Measured properties

formula & method & unit cell volume \\
\hline
BaYb2CoO5 (Pnma, Z = 4, diffraction) & experiment & 482.3 Å³, or 13.40 Å³ per atom \\
LuCrO3 (orthorhombic perovskite (GdFeO3 type), Pnma, 20 atoms per cell, 295 K, Pnma setting, neutron powder diffraction) & experiment & 213.1 Å³, or 10.66 Å³ per atom \\
ZrSe2 (1T, P-3m1, Z = 1) & experiment & 75.82 Å³, or 25.27 Å³ per atom \\
SiH12C4O4 (I41/a, Z = 4, diffraction) & experiment & 795.2 Å³, or 9.47 Å³ per atom \\
Dy2CdS4 (Fd-3m, Z = 8, experimental value from ICSD) & experiment & 1428 Å³, or 25.49 Å³ per atom \\
Na5Al3F14 (chiolite, P4/mnc, 44 atoms per cell) & experiment & 511.5 Å³, or 11.63 Å³ per atom \\
AuCd (high-temperature, CuZn structure, Pm-3m, 2 atoms per cell) & experiment & 36.69 Å³, or 18.35 Å³ per atom \\
TaSe2 (P63/mmc, 6 atoms per cell, diffraction) & experiment & 129.5 Å³, or 21.58 Å³ per atom \\
Sm4In21Pd10 (C2/m, Z = 2, diffraction) & experiment & 1449 Å³, or 20.70 Å³ per atom \\
Mn3CoSi (P213, Z = 4, 295 K, Guinier X-ray powder diffraction) & experiment & 243.5 Å³, or 12.18 Å³ per atom \\
B2Mo (P6/mmm, Z = 1, diffraction) & experiment & 25.08 Å³, or 8.36 Å³ per atom \\
Na (bcc, Im-3m, 2 atoms per cell, 0 K) & experiment & 75.42 Å³, or 37.71 Å³ per atom \\
PrNi5Sn (CeNi5Sn type, P63/mmc, Z = 4) & experiment & 416.8 Å³, or 14.88 Å³ per atom \\
CoSi2 (fluorite type, Fm-3m, 12 atoms per cell) & experiment & 155.4 Å³, or 12.95 Å³ per atom \\
Gd2SO2 (P-3m1, 5 atoms per cell, 293 K, diffraction) & experiment & 85.73 Å³, or 17.15 Å³ per atom \\
EuSe2 (tetragonal, I4/mcm, Z = 4, single crystal, 273 K, single-crystal X-ray diffraction) & experiment & 321.5 Å³, or 26.79 Å³ per atom \\
KH2PO4 (tetragonal, I-42d, 32 atoms per cell, single crystal) & experiment & 386.9 Å³, or 12.09 Å³ per atom \\
LuCuW2O8 (P2/c, 24 atoms per cell, diffraction) & experiment & 288.5 Å³, or 12.02 Å³ per atom \\
BaDy2CoO5 (Immm, 18 atoms per cell, diffraction structure determination) & experiment & 250.7 Å³, or 13.93 Å³ per atom \\
BaRuO3 (R-3m, hexagonal axes, 45 atoms per cell, single crystal, 90 K, single-crystal X-ray diffraction) & experiment & 615.4 Å³, or 13.68 Å³ per atom \\
NaMnF4 (P21/c, Z = 2, diffraction) & experiment & 153.3 Å³, or 12.78 Å³ per atom \\
Er(OH)3 (hexagonal, P63/m, Z = 2) & experiment & 117.8 Å³, or 8.41 Å³ per atom \\
V2O3 (R-3c, hexagonal axes, 30 atoms per cell, diffraction) & experiment & 296.5 Å³, or 9.88 Å³ per atom \\
TlSc3B (antiperovskite, Pm-3m, Z = 1) & experiment & 92.35 Å³, or 18.47 Å³ per atom \\
H3CSO4F3 (P21/c, 48 atoms per cell, diffraction) & experiment & 570.9 Å³, or 11.89 Å³ per atom \\
PbSeO3 (P21/m, 10 atoms per cell, diffraction) & experiment & 159.3 Å³, or 15.93 Å³ per atom \\
LiI (rock-salt, Fm-3m, 8 atoms per cell) & experiment & 221.4 Å³, or 27.68 Å³ per atom \\
Yb2Mn2O7 (Fd-3m, Z = 8, powder, X-ray diffraction) & experiment & 948.4 Å³, or 10.78 Å³ per atom \\
EuZn2As2 (trigonal, P-3m1, 5 atoms per cell, 300 K, powder XRD) & experiment & 110.4 Å³, or 22.08 Å³ per atom \\
Cu2ZnSnSe4 (I-4, 16 atoms per cell, 295 K, neutron powder Rietveld refinement) & experiment & 367.9 Å³, or 22.99 Å³ per atom \\
LaNi5 (P6/mmm, Z = 1, polycrystal) & experiment & 86.89 Å³, or 14.48 Å³ per atom \\
In2S3 (I41/amd, Z = 16, 298 K, high-resolution powder XRD) & experiment & 1878 Å³, or 23.48 Å³ per atom \\